Computed values

DFT-HSE06 run on SrB4Se7 in Pmn2_1, No. 31 finished: calculated minimum direct energy gap = 3.17 eV, calculated E_g (with SOC) = 3.07 eV
DFT-HSE06 run on FrBrCl in I4/mmm, No. 139 finished: calculated minimum direct energy gap = 3.29 eV, calculated E_g (with SOC) = 3.26 eV, calculated min. direct gap (incl. SOC) = 3.26 eV
DFT-HSE06 run on soluble anhydrite (CaSO4) in P6_222, No. 180 finished: calculated minimum direct energy gap = 7.60 eV, calculated E_g (with SOC) = 7.60 eV
r2SCAN+rVV10 run on IrSeBr in P3m1, No. 156 finished: calculated minimum direct energy gap = 1.58 eV, calculated E_g (with SOC) = 1.07 eV
DFT-HSE06 run on Zn3In2O6 in P1 finished: calculated minimum direct energy gap = 2.43 eV, calculated E_g (with SOC) = 2.40 eV [measured: Zn3In2O6 (lamellar, wurtzite-type ZnO slabs interspersed with InO3 lamella, R-3m): band gap = 2.6 eV]
DFT-HSE06 run on BaCu2CdF8 in I422 finished: calculated minimum direct energy gap = 5.47 eV
DFT-HSE06 run on InB5O8(OH)2 in C2, No. 5 finished: calculated minimum direct energy gap = 6.75 eV, calculated E_g (with SOC) = 6.65 eV
r2SCAN+rVV10 run on MgCd2GeTe2Se2 in P3m1, No. 156 finished: calculated minimum direct energy gap = 1.20 eV
DFT-HSE06 run on Cs2PuI2Cl2 in I4/mmm, No. 139 finished: calculated minimum direct energy gap = 1.18 eV
DFT-HSE06 run on Fe2InI6Cl2 in P1, No. 1 finished: calculated minimum direct energy gap = 1.45 eV, calculated E_g (with SOC) = 1.13 eV
r2SCAN+rVV10 run on Cs5Nb2S4Cl9 in Immm, No. 71 finished: calculated minimum direct energy gap = 1.88 eV
r2SCANh run on Ni3V2O8 in Cmce finished: calculated minimum direct energy gap = 3.55 eV [measured: band gap = 2.35 eV (Kagome staircase, commensurate antiferromagnetic state, single crystal, 1.6 K, optical absorption)]
DFT-HSE06 run on SrCaMnGaO5 in C2, No. 5 finished: calculated minimum direct energy gap = 2.99 eV
DFT-HSE06 run on Na2SrPuO4 in P2/m, No. 10 finished: calculated minimum direct energy gap = 3.44 eV
PBE+D3 run on orthorhombic ZnAs finished: calculated minimum direct energy gap = 0.70 eV
DFT-HSE06 run on Ag2BeSnS4 in I-42m, No. 121 finished: calculated minimum direct energy gap = 1.46 eV, calculated E_g (with SOC) = 1.46 eV